Entropy at 300 K, by material and method

### Na3As (P63/mmc)
| source | value | notes |
|---|---|---|
| PBEsol | 157.8 J/(K mol Na3As) | calculated |
| PET-OMAD-S (machine-learned potential) | 160 J/(K mol Na3As) | calculated |
| expt. | 130 J/(mol K) | standard entropy, single crystal, 298.15 K |

### chalcopyrite CdSnAs2 (I-42d)
| source | value | notes |
|---|---|---|
| PBEsol | 161 J/(K mol CdSnAs2) | calculated |
| r2SCAN | 158.4 J/(K mol CdSnAs2) | calculated |
| PET-OMAD-S (machine-learned potential) | 159.4 J/(K mol CdSnAs2) | calculated |
| expt. | 173.3 J/(mol K) | standard entropy |

### bcc Cr
| source | value | notes |
|---|---|---|
| r2SCAN | 21.84 J/(K mol Cr) | calculated |
| PBE | 22.8 J/(K mol Cr) | calculated |
| PET-OMAD-S (machine-learned potential) | 22.98 J/(K mol Cr) | calculated |
| PBEsol | 22.1 J/(K mol Cr) | calculated |
| expt. | 23.77 J/(mol K) | standard entropy |

### akimotoite (MgSiO3) (R-3)
| source | value | notes |
|---|---|---|
| PET-OMAD-S (machine-learned potential) | 55.3 J/(K mol MgSiO3) | calculated |
| PBEsol | 54.7 J/(K mol MgSiO3) | calculated |
| r2SCAN | 51.95 J/(K mol MgSiO3) | calculated |
| expt. | 53.7 J/(mol K) | standard entropy, 298.15 K, thermal relaxation calorimetry |
| expt. | 54.013 J/(mol K) | standard entropy, akimotoite, 298 K |

### yuanjiangite (AuSn)
| source | value | notes |
|---|---|---|
| PBEsol | 97.54 J/(K mol AuSn) | calculated |
| expt. | 93.7 J/(mol K) | standard entropy, 298 K |
| expt. | 23.22 cal/(mol K) | standard entropy, 298.15 K |

### Nb (Im-3m)
| source | value | notes |
|---|---|---|
| LDA | 35.2 J/(K mol Nb) | calculated |
| PET-OMAD-S (machine-learned potential) | 37.39 J/(K mol Nb) | calculated |
| r2SCAN | 36.42 J/(K mol Nb) | calculated |
| PBEsol | 35.56 J/(K mol Nb) | calculated |
| PBE | 36.3 J/(K mol Nb) | calculated |
| expt. | 36.55 J/(mol K) | standard entropy, A2 (bcc), 298 K |
| expt. | 36.5 J/(mol K) | standard entropy, bcc, 298 K, uncertain |
| expt. | 37 J/(mol K) | standard entropy |
| expt. | 36.4 J/(mol K) | standard entropy, bcc, 298.15 K |

### fcc Rh
| source | value | notes |
|---|---|---|
| PET-OMAD-S (machine-learned potential) | 29.75 J/(K mol Rh) | calculated |
| PBEsol | 30.71 J/(K mol Rh) | calculated |
| PBE | 32.52 J/(K mol Rh) | calculated |
| LDA | 30.35 J/(K mol Rh) | calculated |
| r2SCAN | 31.53 J/(K mol Rh) | calculated |
| expt. | 31.556 J/(mol K) | standard entropy, fcc, 298 K |

### NaCl-type LaS
| source | value | notes |
|---|---|---|
| PBEsol | 65.86 J/(K mol LaS) | calculated |
| expt. | 73.2 J/(mol K) | standard entropy, cubic, 298 K |
| expt. | 17 cal/(mol K) | standard entropy, 298 K |

### BaSeO3 (P21/m)
| source | value | notes |
|---|---|---|
| PBEsol | 138.9 J/(K mol BaSeO3) | calculated |
| PET-OMAD-S (machine-learned potential) | 141.6 J/(K mol BaSeO3) | calculated |
| r2SCAN | 136 J/(K mol BaSeO3) | calculated |
| expt. | 145.6 J/(mol K) | standard entropy, single crystal, 298 K, derived from solubility and formation enthalpy |
| expt. | 145.59 J/(mol K) | standard entropy, 298.15 K, derived from Gibbs energy and enthalpy |

### rock-salt SnTe
| source | value | notes |
|---|---|---|
| PET-OMAD-S (machine-learned potential) | 100.3 J/(K mol SnTe) | calculated |
| LDA | 98.6 J/(K mol SnTe) | calculated |
| PBEsol | 99.88 J/(K mol SnTe) | calculated |
| expt. | 101.3 J/(mol K) | standard entropy, 298 K |
| expt. | 101 J/(mol K) | standard entropy, 298 K |

### hexagonal LiO
| source | value | notes |
|---|---|---|
| PBEsol | 30.08 J/(K mol LiO) | calculated |
| PET-OMAD-S (machine-learned potential) | 30.06 J/(K mol LiO) | calculated |
| expt. | 13.5 cal/(mol K) for Li2O2 | standard entropy, hexagonal |
| expt. | 56.48 J/(mol K) for Li2O2 | standard entropy, 298 K |
| expt. | 56 J/(mol K) for Li2O2 | standard entropy, 298 K |
| expt. | 58.2 J/(mol K) for Li2O2 | standard entropy, hexagonal, 298 K |

### CrB-type NiB
| source | value | notes |
|---|---|---|
| r2SCAN | 34.48 J/(K mol NiB) | calculated |
| PBEsol | 34.46 J/(K mol NiB) | calculated |
| PET-OMAD-S (machine-learned potential) | 34.12 J/(K mol NiB) | calculated |
| expt. | 30.13 J/(mol K) | standard entropy, 298.15 K |
| expt. | 30.1 J/(mol K) | standard entropy, 298 K |

### rhombohedral Sb
| source | value | notes |
|---|---|---|
| PBEsol | 46.11 J/(K mol Sb) | calculated |
| PET-OMAD-S (machine-learned potential) | 45.14 J/(K mol Sb) | calculated |
| expt. | 45.69 J/(mol K) | standard entropy, metal, 298 K |

### wolframite-type MgWO4 (P2/c)
| source | value | notes |
|---|---|---|
| PET-OMAD-S (machine-learned potential) | 103.7 J/(K mol MgWO4) | calculated |
| PBEsol | 102.3 J/(K mol MgWO4) | calculated |
| expt. | 101 J/(mol K) | standard entropy, 298 K |
| expt. | 101.2 J/(mol K) | standard entropy, monoclinic, 298 K |

### ferroelectric LiNbO3 (R3c)
| source | value | notes |
|---|---|---|
| PBEsol | 87.35 J/(K mol LiNbO3) | calculated |
| PET-OMAD-S (machine-learned potential) | 88.85 J/(K mol LiNbO3) | calculated |
| expt. | 85.4 J/(mol K) | standard entropy, hexagonal, 298 K |

### NaCl-type KI
| source | value | notes |
|---|---|---|
| PBEsol | 106.8 J/(K mol KI) | calculated |
| PBE | 109.8 J/(K mol KI) | calculated |
| PET-OMAD-S (machine-learned potential) | 109.8 J/(K mol KI) | calculated |
| LDA | 101.5 J/(K mol KI) | calculated |
| expt. | 106.32 J/(mol K) | standard entropy, 298.15 K |
| expt. | 106.4 J/(mol K) | standard entropy, 298 K |